* Ba2CuSn3 (Fmmm, No. 69): DFT-r2SCAN interband ε2 (0.5 eV) 24, interband ε2 (0.75 eV) 17, interband ε2 (1 eV) 16, interband ε2 (1.25 eV) 15, interband ε2 (1.5 eV) 20, interband ε2 (2 eV) 17
* NiTe (nickel(II) telluride) (R3m, No. 160): the learned potential PET-OMATPES, at its own relaxed structure and not DFT's volume in a learned potential, at its own relaxed structure 19.11 Å³ per atom, formation energy in a learned potential, at its own relaxed structures -0.195 eV per atom, energy above rivals in a learned potential, at its own relaxed structures 9 meV per atom; vs observed: NiTe (NiAs type, P63/mmc): formation enthalpy -8.52 kcal/mol, or -0.185 eV/atom (298 K); NiTe (P63/mmc): volume 18.15 Å³/atom (diffraction)
* film of boron (11-20) [R-3m] on hafnium oxide (110) [Fm-3m]: r²SCAN+rVV10 with HSE06 band edges valence offset (film less substrate) 3.49 eV, conduction offset (film less substrate) 0.11 eV
* amorphous 52.3ZnO·34.1SiO2·13.6Ga2O3: r²SCAN+rVV10 (remark: a learned potential made the glass) harmonic heat capacity (500 K) 0.664 J/(g K), harmonic heat capacity (600 K) 0.692 J/(g K)
* Hf2NiRuSb2 (I-42d, No. 122): DFT-r2SCAN mean phonon frequency (Hf) 127 cm-1, mean phonon frequency (Ni) 196 cm-1, mean phonon frequency (Ru) 195 cm-1, mean phonon frequency (Sb) 155 cm-1
* Mg2HfTiN4 (P2/m), neutral Mg vacancy (site 1 of 2), 32-atom cell: DFT-HSE06 (remark: doubtful: the moment doesn't fit the electron count, so bands are partly filled on this k-mesh) calculated widest gap near the Fermi level 1.491 eV, calculated gap between filled and empty levels 0.000 eV, net spin moment of the cell 0.750 μB, largest spin moment on one atom 0.144 μB
* LaBi2O4At (P4/mmm): r²SCAN shifted to the HSE06 gap refractive index at long wavelengths 2.57, electronic permittivity 6.62, refractive index at 589 nm 2.76, birefringence at long wavelengths 0.211, birefringence at 589 nm 0.234, onset of direct absorption at 1 per μm 1.70 eV
* BaTi2O5 (barium dititanate) (C2, No. 5): DFT-r2SCAN distance to the next valence band 0.24 eV